First-principles data

r2SCAN+rVV10 predicts that melt-quenched amorphous Hf0.55Si0.36Ta0.09O2.045 (remark: a learned potential made the glass) has a dielectric constant (electronic part) of 3.40 and a static permittivity εs of 11.6.
HSE06 gives CaWO4·2H2O (C2/c) a calculated min. direct gap of 6.76 eV, a calculated electronic band gap Eg with SOC included of 6.73 eV and a calculated direct band gap with SOC of 6.74 eV.
r2SCAN+rVV10 with HSE06 band edges gives Ge-site Al in GeSeS (P2_1/c) (in the growth that favours it most) (remark: further charges may be stable) a midgap formation energy of 0.61 eV.
PBEsol gives Ca2RuRhO6 (C2/m) a formation energy per atom of -1.85 eV atom⁻¹.
r2SCAN predicts that Cr3FeNi12 (P4/mmm) has a ρλ along the worst axis of 14.3 ×10⁻¹⁶ Ω m² and a degree of transport spin polarisation of 35 %.
r2SCAN+rVV10 predicts that Rb2SrSn2Te4 (C2/m) has an electron mass parallel to the b-axis of 0.13 m_e, a me* at 11° from the ab-plane normal of 0.39 m_e and a conduction-band effective mass at 11° from the a axis of 2.0 m_e.
r2SCAN gives Ni2Cu8Au (C2/m) a Fermi-level density of states of 0.42 per eV per atom.
r2SCAN+U gives CoCr2TiO6 (R3) an average volume of cobalt atoms by Bader partitioning of 9.1 Å³, an average volume of chromium atoms by Bader partitioning of 7.7 Å³, an average volume of titanium atoms by Bader partitioning of 6.9 Å³ and an average volume of oxygen atoms by Bader partitioning of 11.4 Å³.
r2SCAN + SOC predicts that electrons in AgAuTe4 (P2/c) (remark: The undoped crystal's own electrons and holes change the coefficient by 10 μV/K or more up to 10¹⁹ per cm³ at 300 K, up to 10²⁰ at 600 K and up to 10²⁰ at 900 K, and the second set's often at heavier doping and lower temperature too. Those values, of which some even have their sign reversed, hang on the overlap, and on giving electrons and holes the same relaxation time. r2SCAN can close a real gap. HSE06 gives these bands a gap of 0.05 eV) has a maximum S²σ/τ at 600 K for abs(S) ≥ 100 μV/K of 32 ×10¹⁰ W/(m K² s).
r2SCAN predicts that SrAu2ZnGa2 (P-3m1) has an electric field gradient (EFG) Vzz at strontium nuclei of -1.91 ×10²¹ V/m², a ηQ(Sr) of 0.00, a Sr quadrupolar coupling constant CQ (absolute value) of 14.1 MHz, a frequency of the uppermost Sr NQR line of 2.35 MHz, an electric field gradient (EFG) Vzz at zinc nuclei of 2.32 ×10²¹ V/m² and a ηQ(Zn) of 0.00.
HSE06 gives the (010) surface of Sr2Ga2O5 (Pbca) (ending in Sr over half a plane of Sr and O, from the bulk band edges) an E_vac − E_CBM of -0.76 eV.
r2SCAN predicts that the (110) Pt4Pd5Zn4 surface (I4/m) (13.7 Å film) has a vacuum work function of 4.98 eV.
HSE06 predicts that Sr2RuN3 (C2/c) has a calculated band gap Eg of 0.00 eV.
r2SCAN predicts that 211 MAX phase Ta2AlC has a dν/dP of the highest-wavenumber mode of 3.3 cm-1/GPa, a Grüneisen parameter of the highest-frequency mode of 1.02, a minimum mode Grüneisen parameter for frequencies at or above 50 cm-1 of 1.0 and a bulk modulus (K) of 208 GPa. In experiments on it, the bulk modulus is 251 GPa (by compression in a diamond-anvil cell).
HSE06 predicts that TiMoMn4 (F-43m) has an average DOS within approximately ±0.4 eV of the Fermi level of 0.818 states/eV per atom.
r2SCAN+rVV10 predicts that melt-quenched amorphous Ba0.4Al0.35Hf0.25O1.425 (remark: a learned potential made the glass; this method failed its lab check; its conductivities tend to be low) has an AF thermal conductivity at 600 K of 0.613 W/(m·K).